crystal & symmetry & case & functional & remark & result & observed \\
\hline
(010)-oriented orthorhombic TaW$_{3}$ surface & Immm & 6.7 Å thick & DFT (PBEsol) & doubtful & DOS within ~0.2 eV of E$_{F}$ 0.916 states/eV per atom & - \\
orthorhombic AlSnV$_{6}$ & Amm2 & - & HSE06 hybrid DFT & - & DOS within ~0.2 eV of E$_{F}$ 0.474 states/eV per atom & - \\
Ta9Cu & Cmmm & on the lattice of V9Cu & DFT (PBEsol) & - & DOS within ~0.2 eV of E$_{F}$ 0.803 states/eV per atom & - \\
hexagonal GaHfNi & P-62m & +3% (0001) biaxial strain & MVS & - & DOS within ~0.2 eV of E$_{F}$ 0.394 states/eV per atom & - \\
(010)-oriented monoclinic GePtZr$_{2}$ surface & P2$_{1}$/m & 3.9 Å thick & r2SCAN meta-GGA & - & DOS within ~0.2 eV of E$_{F}$ 0.990 states/eV per atom & - \\
tetragonal MnSnZn & P4/nmm & - & optB88-vdW & not the ground state & DOS within ~0.2 eV of E$_{F}$ 0.767 states/eV per atom; near-E$_{F}$ spin polarization -28.10 %; largest local magnetic moment (spin contribution) 2.941 μ_B & - \\
cubic AlO$_{6}$ScSr$_{2}$ & Fm-3m & - & r2SCAN meta-GGA & - & DOS within ~0.2 eV of E$_{F}$ 0.756 states/eV per atom; modulus of rigidity (Hill average) 71.59 GPa; E$_{Hill}$ 185.4 GPa; elastic tensor component C$_{11}$ 286.5 GPa; elastic tensor component C$_{12}$ 83.19 GPa; elastic tensor component C$_{44}$ 56.44 GPa & - \\
(110)-oriented tetragonal ordered Zr$_{0.5}$Ti$_{0.5}$Fe surface & P4/mmm & 6.4 Å thick & DFT (PBEsol) & - & DOS within ~0.2 eV of E$_{F}$ 1.107 states/eV per atom; largest local magnetic moment (spin contribution) 1.126 μ_B & - \\
NbSi2 & Cmcm & - & SG4 & - & DOS within ~0.2 eV of E$_{F}$ 0.428 states/eV per atom & - \\
tetragonal Ba$_{2}$Fe$_{2}$H$_{2}$OSe$_{2}$ & I4/mmm & - & OFR2 & - & DOS within ~0.2 eV of E$_{F}$ 0.337 states/eV per atom; near-E$_{F}$ spin polarization -59.31 %; largest local magnetic moment (spin contribution) 3.456 μ_B & - \\
tetragonal Pt (platinum) & I4/mmm & - & vdW-DF3-opt1 & - & DOS within ~0.2 eV of E$_{F}$ 1.125 states/eV per atom; mean magnitude of the group velocity on the Fermi surface 6.557 10⁵ m/s; isotropically averaged Drude plasma energy 10.04 eV; unscreened plasma energy in the basal plane 9.820 eV; ω$_{p}$ ∥ c 10.46 eV; direction-averaged ρλ 3.825 10⁻¹⁶ Ω m² & Pt (Fm-3m): plasma energy = 5.15 eV (Drude fit by eye to infrared optical constants); Pt (fcc, Fm-3m): plasma energy = 5.15 eV (optical) \\
tetragonal CuNiSi$_{2}$Y & I-4m2 & - & r2SCAN meta-GGA & - & DOS within ~0.2 eV of E$_{F}$ 0.366 states/eV per atom; isotropically averaged Drude plasma energy 5.510 eV; unscreened plasma energy in the basal plane 4.968 eV; ω$_{p}$ ∥ c 6.458 eV; direction-averaged ρλ 11.57 10⁻¹⁶ Ω m²; ab-plane ρ × λ 14.21 10⁻¹⁶ Ω m² & - \\
rhombohedral Ni$_{2}$Se$_{3}$ & R-3 & -1% (0001) biaxial strain & rMS-RPBEl & - & DOS within ~0.2 eV of E$_{F}$ 0.592 states/eV per atom & - \\
tetragonal Al$_{2}$VZr & P4/mmm & - & r2SCAN meta-GGA & - & DOS within ~0.2 eV of E$_{F}$ 0.616 states/eV per atom; isotropically averaged Drude plasma energy 4.633 eV; unscreened plasma energy in the basal plane 4.663 eV; ω$_{p}$ ∥ c 4.572 eV; direction-averaged ρλ 12.27 10⁻¹⁶ Ω m²; ab-plane ρ × λ 11.86 10⁻¹⁶ Ω m² & - \\
Y4Rh2Au & - & (10-11) film, about 12 Å thick (on the ordered crystal's own axes), with Lu for the outermost Y & DFT (PBEsol) & - & DOS within ~0.2 eV of E$_{F}$ 0.751 states/eV per atom & - \\
tetragonal At$_{3}$Ga$_{2}$ & I4$_{1}$/amd & +1.5% (110) biaxial strain & PBEsol+SOC & doubtful & DOS within ~0.2 eV of E$_{F}$ 0.187 states/eV per atom & - \\
cubic AlInScY & F-43m & - & HISS & - & DOS within ~0.2 eV of E$_{F}$ 0.362 states/eV per atom; mean magnitude of the group velocity on the Fermi surface 4.962 10⁵ m/s; modulus of rigidity (Hill average) 31.04 GPa; E$_{Hill}$ 81.02 GPa; elastic tensor component C$_{11}$ 81.53 GPa; elastic tensor component C$_{12}$ 63.23 GPa & - \\
(001)-oriented orthorhombic Ag$_{2}$O$_{4}$P surface & Fddd & 14.8 Å thick & HSEsol & - & DOS within ~0.2 eV of E$_{F}$ 0.317 states/eV per atom & - \\
tetragonal AgV & P4/nmm & at a pressure of 16 GPa & r2SCAN meta-GGA & - & DOS within ~0.2 eV of E$_{F}$ 0.876 states/eV per atom; mean magnitude of the group velocity on the Fermi surface 3.386 10⁵ m/s & - \\
tetragonal AgBiSr & I4$_{1}$md & at a pressure of 1 GPa & HSE06 hybrid DFT & - & DOS within ~0.2 eV of E$_{F}$ 0.105 states/eV per atom & - \\
tetragonal CuGeTi$_{2}$ & P4/mmm & - & DFT (PBEsol) & - & DOS within ~0.2 eV of E$_{F}$ 0.997 states/eV per atom; mean magnitude of the group velocity on the Fermi surface 2.641 10⁵ m/s; modulus of rigidity (Hill average) 51.51 GPa; E$_{Hill}$ 138.1 GPa; elastic tensor component C$_{11}$ 184.4 GPa; elastic tensor component C$_{12}$ 103.2 GPa & - \\
orthorhombic B$_{4}$V$_{3}$ & Immm & - & LAK & - & DOS within ~0.2 eV of E$_{F}$ 0.377 states/eV per atom & - \\
orthorhombic AuIr$_{3}$ & Cmmm & - & DFT (PBEsol) & - & DOS within ~0.2 eV of E$_{F}$ 1.421 states/eV per atom; mean magnitude of the group velocity on the Fermi surface 3.522 10⁵ m/s; isotropically averaged Drude plasma energy 7.087 eV; direction-averaged ρλ 4.838 10⁻¹⁶ Ω m² & - \\
VW & Fd-3m & +1.5% biaxial strain in the (111) plane & r2SCAN meta-GGA & - & DOS within ~0.2 eV of E$_{F}$ 0.892 states/eV per atom; mean magnitude of the group velocity on the Fermi surface 5.114 10⁵ m/s; E$_{strained}$ − E$_{unstrained}$ 5.862 meV atom⁻¹; avg. in-plane stress (+ = tension) 4.434 GPa & - \\
tetragonal CoFe$_{2}$Ni$_{2}$Pt & P4mm & -1.6% (110) biaxial strain & DFT (PBEsol) & - & DOS within ~0.2 eV of E$_{F}$ 1.014 states/eV per atom; near-E$_{F}$ spin polarization -58.46 %; largest local magnetic moment (spin contribution) 2.683 μ_B; E$_{strained}$ − E$_{unstrained}$ 4.942 meV atom⁻¹; avg. in-plane stress (+ = tension) -4.343 GPa & - \\
orthorhombic Ba$_{2}$Ga$_{4}$InMgZn$_{2}$ & C222 & -1.5% (001) biaxial strain & HSE06 hybrid DFT & doubtful & DOS within ~0.2 eV of E$_{F}$ 0.359 states/eV per atom & - \\
tetragonal TaW$_{5}$ & P4/mmm & - & SCAN & - & DOS within ~0.2 eV of E$_{F}$ 0.374 states/eV per atom & - \\
trigonal GePb$_{3}$Sn$_{2}$ & P3m1 & - & MVS & - & DOS within ~0.2 eV of E$_{F}$ 0.084 states/eV per atom & - \\
monoclinic Pt$_{5}$Sn & C2/m & - & HSE06 hybrid DFT & - & DOS within ~0.2 eV of E$_{F}$ 0.586 states/eV per atom & - \\
tetragonal FeNbPt$_{2}$ & P4/mmm & - & DFT-LDA & - & DOS within ~0.2 eV of E$_{F}$ 0.666 states/eV per atom; mean magnitude of the group velocity on the Fermi surface 2.877 10⁵ m/s; near-E$_{F}$ spin polarization -31.97 %; largest local magnetic moment (spin contribution) 0.869 μ_B & - \\
tetragonal Ag$_{3}$Al$_{3}$Co$_{2}$ & P4/mmm & at a pressure of 5 GPa & DFT-LDA & - & DOS within ~0.2 eV of E$_{F}$ 0.520 states/eV per atom; near-E$_{F}$ spin polarization 4.60 %; largest local magnetic moment (spin contribution) 0.240 μ_B & - \\
orthorhombic NbP$_{2}$ (niobium diphosphide) & Immm & - & r²SCAN+rVV10 & - & DOS within ~0.2 eV of E$_{F}$ 0.143 states/eV per atom & - \\